Simulation summary

Q: What does PBEsol+DMFT give for NbV3CN3 (P3m1)?
A: The electronic heat capacity coefficient γ is 29.536 mJ/(mol K²).

Task: estimate the PBEsol+DMFT result for Ba2CuNi3P8 (P-4m2) (-2.4% uniaxial strain along [110]).
Answer: electronic heat capacity coefficient γ 15.04 mJ/(mol K²)

Task: estimate the PBEsol+DMFT result for Al2Ru (Pmmm).
Answer: electronic heat capacity coefficient γ 1.581 mJ/(mol K²)

Q: What does PBEsol+DMFT give for V5Co (Cmmm)?
A: The electronic heat capacity coefficient γ is 17.394 mJ/(mol K²).

Q: What does PBEsol+DMFT give for Ba2CoGa (R3m) (-0.5% uniaxial strain along [11-20])?
A: The electronic heat capacity coefficient γ is 11.300 mJ/(mol K²).

Task: estimate the PBEsol+DMFT result for Mn2ZnC (R-3m).
Answer: electronic heat capacity coefficient γ 59.20 mJ/(mol K²)

Task: estimate the PBEsol+DMFT result for SrCoNiP2 (I-4m2).
Answer: electronic heat capacity coefficient γ 11.105 mJ/(mol K²)

Q: What does PBEsol+DMFT give for ZrCr6Ge6 (P6/mmm)?
A: The electronic heat capacity coefficient γ is 34.33 mJ/(mol K²).

Task: estimate the PBEsol+DMFT result for Ti3C2O (C2/m).
Answer: electronic heat capacity coefficient γ 5.808 mJ/(mol K²)

Task: estimate the PBEsol+DMFT result for TiNi7 (P-6m2).
Answer: electronic heat capacity coefficient γ 65.432 mJ/(mol K²)

Task: estimate the PBEsol+DMFT result for D022 VNi3.
Answer: electronic heat capacity coefficient γ 7.568 mJ/(mol K²)

Experimentally, unstrained NbO (ordered defect NaCl, Pm-3m) has a Sommerfeld coefficient of 2.48 mJ/(mol K²).
Q: What does PBEsol+DMFT give for niobium monoxide (NbO) (Pm-3m) (+1% uniaxial strain along [111], other dimensions held)?
A: The electronic heat capacity coefficient γ is 2.618 mJ/(mol K²).

Q: What does PBEsol+DMFT give for CoAgTe4 (P2/m) (at 1.5 GPa)?
A: The electronic heat capacity coefficient γ is 7.488 mJ/(mol K²).

Q: What does PBEsol+DMFT give for Mo6Ni7 (R-3m) (+1% uniaxial strain along [1-100])?
A: The electronic heat capacity coefficient γ is 55.30 mJ/(mol K²).

Q: What does PBEsol+DMFT give for Cr3WTi2C6 (C2/m) (-1.5% uniaxial strain along [010])?
A: The electronic heat capacity coefficient γ is 42.10 mJ/(mol K²).

Task: estimate the PBEsol+DMFT result for WV3S8 (P-6m2).
Answer: electronic heat capacity coefficient γ 35.48 mJ/(mol K²)

Q: What does PBEsol+DMFT give for ScNiGa5 (P4/mmm)?
A: The electronic heat capacity coefficient γ is 6.027 mJ/(mol K²).

Q: What does PBEsol+DMFT give for ordered Ti0.5Hf0.5N (R-3m)?
A: The electronic heat capacity coefficient γ is 2.180 mJ/(mol K²).

Task: estimate the PBEsol+DMFT result for the (001) surface of Pt2Ni (I4/mmm) (22.0 Å film).
Answer: electronic heat capacity coefficient γ 19.302 mJ/(mol K²)

Task: estimate the PBEsol+DMFT result for TiMoCo3Ga3 (P-4m2).
Answer: electronic heat capacity coefficient γ 15.144 mJ/(mol K²)

Task: estimate the PBEsol+DMFT result for HfV2N (Cmmm).
Answer: electronic heat capacity coefficient γ 13.788 mJ/(mol K²)

Task: estimate the PBEsol+DMFT result for CaNiPt2Al2 (Cmmm).
Answer: electronic heat capacity coefficient γ 5.010 mJ/(mol K²)

Q: What does PBEsol+DMFT give for WNi3 (I4/mmm)?
A: The electronic heat capacity coefficient γ is 8.356 mJ/(mol K²).

Task: estimate the PBEsol+DMFT result for TiRh4Zn2Ge (P4/mmm).
Answer: electronic heat capacity coefficient γ 6.520 mJ/(mol K²)

Q: What does PBEsol+DMFT give for Ni3Pt5Si4 (I-42m) (I-42m order with 75% unlike pairs)?
A: The electronic heat capacity coefficient γ is 14.06 mJ/(mol K²).

When NbAs2 (C2/m) is measured, the Sommerfeld coefficient is 0.45 mJ/(mol K²) (from the specific heat, on a single crystal).
Q: What does PBEsol+DMFT give for niobium diarsenide (NbAs2) (C2/m)?
A: The electronic heat capacity coefficient γ is 0.555 mJ/(mol K²).

Q: What does PBEsol+DMFT give for NiSn (Pmmn)?
A: The electronic heat capacity coefficient γ is 2.030 mJ/(mol K²).

Q: What does PBEsol+DMFT give for the La5NiTe2 (100) surface (Pbam) (8.1 Å film)?
A: The electronic heat capacity coefficient γ is 27.216 mJ/(mol K²).

Task: estimate the PBEsol+DMFT result for an atomically thin sheet of Ni2SnTe2.
Answer: electronic heat capacity coefficient γ 6.015 mJ/(mol K²)

Task: estimate the PBEsol+DMFT result for CoPt6In (P4/mmm) (remark: not the ground state).
Answer: electronic heat capacity coefficient γ 56.240 mJ/(mol K²)

Q: What does PBEsol+DMFT give for VWAl (Cmcm)?
A: The electronic heat capacity coefficient γ is 3.180 mJ/(mol K²).

Q: What does PBEsol+DMFT give for TaTiPtSe6 (Cm) (at 2 GPa)?
A: The electronic heat capacity coefficient γ is 12.132 mJ/(mol K²).